Computed values

1. NdCuGa3 in I4mm: DFT (r2SCAN) density of states within about 0.2 eV of the Fermi level 0.618 states/eV per atom, spin polarisation near the Fermi level 52.85 %, largest spin moment on one atom 3.186 μB [lab value: ordered moment 2.13 μB (single crystal, for Nd, 0.3 K, single-crystal neutron diffraction)]
2. AuCuPt$_2$ in #194, (11-20) facet, 6.9 Å thick film: vdW-DF-cx (remark: doubtful) density of states within about 0.2 eV of the Fermi level 0.615 states/eV per atom
3. CuNiPdSi in #119, cell parameters taken from PdNiCuGa: DFT-LDA density of states within about 0.2 eV of the Fermi level 0.498 states/eV per atom, mean Fermi velocity 5.578 10⁵ m/s, largest spin moment on one atom 0.000 μB
4. Al$_6$CuLa$_2$Zn in #99: WC (remark: doubtful) density of states within about 0.2 eV of the Fermi level 0.249 states/eV per atom